DFT results

r2SCAN gives Ga3GeIr4Sr2 (No. 115) a bulk modulus K of 124 GPa.
r2SCAN+rVV10 gives C10H16Cl4N6Pd (No. 2) a K/μ of 3.26, a vl of 3.42 km/s, a S-wave velocity VS of 1.60 km/s, a Debye sound velocity vD of 1.80 km/s, a Debye temperature of 244 K and a κph,min of 0.76 W/(m·K).
r2SCAN predicts that Co2Ga3Zr (No. 63) has a maximum ρλ over the transport axes of 27.2 ×10⁻¹⁶ Ω m².
r2SCAN with HSE06 band edges predicts that a gallium-on-sulfur antisite defect (Ga_S) in GaS6Y3 (No. 36) (position 4a, x/a = 0, y/b = 0.46, z/c = 0.77) (remark: further charges may be stable) has a number of unpaired electrons in the +3 charge state of 0.00, a number of unpaired electrons in the +2 charge state of 1, a number of unpaired electrons in the +1 charge state of 0.00, a number of unpaired electrons in the 0 charge state of 1, a number of unpaired electrons in the -1 charge state of 2 and a number of unpaired electrons in the -2 charge state of 1.
HSE06 predicts that Cs2F12SrZn3 (No. 166) has a calculated energy gap of 0.00 eV.
PBEsol predicts that AuLaPd4 (No. 65) has an E_form of -0.59 eV/atom.
r2SCAN+rVV10 predicts that In2Te3 (C2/m) has a Fermi-level density of states g(EF) in the presence of SOC of 0.19 per eV per atom.
r2SCAN+rVV10 gives the 121Sb Mössbauer spectrum of AsBaCaMgSb (No. 36) a Sb Mössbauer shift δ (w.r.t. InSb) of 1.36 mm/s, an antimony nuclear quadrupole coupling e²Qq of 3.03 mm/s, an electric field gradient Vzz at Sb of 6.90 ×10²¹ V/m² and a Sb quadrupolar asymmetry parameter ηQ of 0.97.
r2SCAN+U+rVV10 predicts that Br5CuKV (No. 15) has an energy above the ground-state hull of 38 meV atom⁻¹ and a density of 4.14 g cm⁻³.
r2SCAN+rVV10 predicts that C8H12Cl4N4S2Zn (No. 2) has an electric field gradient Vzz at Zn of -0.89 ×10²¹ V/m², a Zn quadrupolar asymmetry parameter ηQ of 0.33, a magnitude of e²qQ/h at the Zn site of 2.62 MHz and a highest-frequency Zn NQR line of 0.770 MHz.
MACE-MPA-0 (machine-learned potential) predicts that the AlScTiZr(100) surface (No. 129) (4.2 Å thick film) has a surface energy γ of 1.27 J/m².
r2SCAN+D4 predicts that C14H8N2Se3 (No. 29) (pressurized to 4 GPa) has a direction-averaged hole mass mh (harmonic mean) of 2.659 mₑ.
r2SCAN and r2SCAN+rVV10 gives S4Sb2Sr3Te2 (No. 166) a maximum polar LO phonon wavenumber of 292 cm-1.
rVV10 predicts that TiSSe (R-3m) has a softest optical mode frequency at q = 0 (negative if unstable) of 25.00 cm-1.
r2SCAN gives CaRh2Ga2B (P4/mmm) an E_form of -0.64 eV/atom.
r2SCAN gives O5Si2Sr (No. 64) an average linear thermal expansion coefficient at 1000 K of 11.8 10⁻⁶/K.
HSE06 gives a molybdenum atom occupying a vanadium lattice site (Mo_V) in calcium pyrovanadate (Ca2V2O7) (No. 12) a (1+/0) defect level above the top of the valence band of 3.84 eV, a (1+/0) defect level below the bottom of the conduction band of 0.94 eV, a (0/1-) defect level above the top of the valence band of 3.89 eV and a (0/1-) defect level below the bottom of the conduction band of 0.89 eV.
r2SCAN gives C2SSnV4 (No. 187) a Drude plasma frequency of 3.14 eV, an rms Fermi velocity ⟨v_F²⟩^(1/2) of 3.17 ×10⁵ m/s, a ρ·λ of 17.6 ×10⁻¹⁶ Ω m², a minimum plasma frequency of 1.35 eV, a ħω_p (max) of 3.73 eV and an electrical resistivity times electron mean free path (ρ·λ) for transport along the best axis of 12.5 ×10⁻¹⁶ Ω m².
PBEsol predicts that ZrO2 (P42/nmc) (-1% uniaxial strain along [001]) has a mean atomic volume of 11.0 Å³ per atom. In the lab, unstrained ZrO2 (P42/nmc) shows a volume of 11.13 Å³/atom (diffraction).
r2SCAN predicts that Hf2Te (No. 12) has an elastic modulus c44 of 62.6 GPa, an elastic modulus c55 of 33.0 GPa, an elastic modulus c66 of 50.7 GPa, an elastic modulus c15 of -6.3 GPa, an elastic modulus c25 of 3.1 GPa and an elastic modulus c35 of -1.1 GPa.
r2SCAN with HSE06's shift predicts that amorphous germanium-arsenic-selenium-sulfur (8 at.% Ge, 7 at.% As, 78 at.% Se and 7 at.% S) (remark: a learned potential made the glass) has a refractive index at a wavelength of 1550 nm of 2.607.
r2SCAN predicts that Ge3Ta5 (No. 140) has a bulk modulus K of 215 GPa.
r2SCAN predicts that Ca3MgGa2 (P4/mmm) has a mean Bader charge on calcium atoms of 1.27 e, a mean Bader charge on magnesium atoms of -0.79 e and a mean Bader charge on gallium atoms of -1.51 e.
HSE06 + SOC predicts that conduction electrons in NSSn (No. 14) has a Seebeck coefficient S at T = 300 K and doping concentration 1e+18 cm⁻³ of -500 uV/K, a Seebeck coefficient S at T = 300 K and doping concentration 1e+19 cm⁻³ of -304 uV/K and a Seebeck coefficient S at T = 300 K and doping concentration 1e+20 cm⁻³ of -128 uV/K.